Reported measurements

## Ta (bcc, Im-3m, 2 atoms per cell, 298 K, X-ray diffraction)
Experimental results
volume of the conventional unit cell: 35.87 Å³

## TmNiBi (F-43m, Z = 4, polycrystal, powder X-ray diffraction)
Experimental results
volume of the conventional unit cell: 258.6 Å³

## Na3Ca3AlSb4 (P63mc, 22 atoms per cell, 200 K, diffraction)
Experimental results
volume of the conventional unit cell: 660.2 Å³

## Na3AlTe3 (P21/c, 28 atoms per cell, diffraction)
Experimental results
volume of the conventional unit cell: 882 Å³

## NiFeSb (C1_b half-Heusler, F-43m, Z = 4, 298 K)
Experimental results
volume of the conventional unit cell: 187.1 Å³

## CsUAgS3 (Cmcm, 24 atoms per cell, 153 K, diffraction)
Experimental results
volume of the conventional unit cell: 653 Å³

## Re3Se7Cl7 (Pbcm, Z = 4, diffraction)
Experimental results
volume of the conventional unit cell: 1710 Å³

## CrH10C2N2O4 (P212121, Z = 4, 293 K, diffraction)
Experimental results
volume of the conventional unit cell: 706.1 Å³

## FeH12C4Cl2O4 (P21/c, Z = 2, 100 K, diffraction)
Experimental results
volume of the conventional unit cell: 460.2 Å³

## Nb2AuC (P63/mmc, Z = 2, powder, X-ray diffraction)
Experimental results
volume of the conventional unit cell: 122.8 Å³

## Hf6NiSb2 (P-62m, 9 atoms per cell, single crystal, single-crystal X-ray diffraction)
Experimental results
volume of the conventional unit cell: 183.8 Å³

## RbH2I3O9 (P1, 30 atoms per cell, 293 K, diffraction)
Experimental results
volume of the conventional unit cell: 452.2 Å³

## LaNi5 (CaCu5 type, P6/mmm, 6 atoms per cell)
Experimental results
volume of the conventional unit cell: 86.42 Å³

## ZrTl2S3 (P21/m, 12 atoms per cell, 293 K, diffraction)
Experimental results
volume of the conventional unit cell: 303.7 Å³

## AgH2ClO5 (Pbca, Z = 8, diffraction)
Experimental results
volume of the conventional unit cell: 862.2 Å³

## LiBH14C6O2F4 (P212121, 112 atoms per cell, 110 K, diffraction)
Experimental results
volume of the conventional unit cell: 1034 Å³

## FePd3 (Pm-3m, Z = 1)
Experimental results
volume of the conventional unit cell: 57.02 Å³

## Er2Ti2O7 (cubic pyrochlore, Fd-3m, 88 atoms per cell, powder, 300 K, diffraction)
Experimental results
volume of the conventional unit cell: 1022 Å³

## TaSe2 (3R, R-3m, hexagonal axes, 9 atoms per cell, phase reported at Ta excess x 0.03-0.25)
Experimental results
volume of the conventional unit cell: 194.4 Å³

## Li3CeBi2 (P-3m1, Z = 1, single crystal, single-crystal X-ray diffraction)
Experimental results
volume of the conventional unit cell: 141.8 Å³

## CsTmZnTe3 (Cmcm, 24 atoms per cell, 153 K, diffraction)
Experimental results
volume of the conventional unit cell: 836.6 Å³

## CaPdAs (Pnma, 48 atoms per cell, 295 K, powder XRD)
Experimental results
volume of the conventional unit cell: 1023 Å³

## Ba5Cr5O14 (P-3m1, Z = 1, 295 K, synchrotron powder X-ray diffraction)
Experimental results
volume of the conventional unit cell: 338.9 Å³

## Mg3TeO6 (rhombohedral Mg3TeO6 type, R-3, hexagonal axes, 60 atoms per cell, X-ray diffraction)
Experimental results
volume of the conventional unit cell: 660.3 Å³

## Te3Cl2 (P21/c, Z = 4, diffraction)
Experimental results
volume of the conventional unit cell: 605.3 Å³

## SrTiO3 (perovskite, Pm-3m, 5 atoms per cell, cubic perovskite cell)
Experimental results
volume of the conventional unit cell: 60.24 Å³

## PuFe2 (MgCu2 type, Fd-3m, Z = 8)
Experimental results
volume of the conventional unit cell: 369.5 Å³

## Ag2NiAlF7 (Imma, Z = 4, powder)
Experimental results
volume of the conventional unit cell: 552.9 Å³

## TaCu3Se4 (P-43m, 8 atoms per cell, powder)
Experimental results
volume of the conventional unit cell: 180.7 Å³

## CuInTe2 (I-42d, 16 atoms per cell, experimental value quoted from Hahn et al.)
Experimental results
volume of the conventional unit cell: 468.2 Å³

## YbGa2Ge3 (Cmc21, Z = 8, diffraction)
Experimental results
volume of the conventional unit cell: 1040 Å³

## YbTe (Fm-3m, 8 atoms per cell, powder X-ray diffraction)
Experimental results
volume of the conventional unit cell: 256 Å³